Calculated properties

Crystal	Space group	System	Method	Remark	V/N [Å³/atom]	lab value
HfRhNiCu	No. 47	ε$_{biax}$ = -1.6% in the (001) plane	LDA	-	13.0	-
CoRh$_{5}$	No. 164	-	r2SCAN	-	13.4	-
Lu$_{2}$SSe$_{2}$	No. 71	-	r2SCAN	-	26.0	-
VPd$_{3}$	No. 221	ε$_{biax}$ = +0.8% in the (111) plane	r2SCAN	not the ground state	14.7	unstrained VPd3 (I4/mmm): volume = 14.34 Å³/atom (diffraction)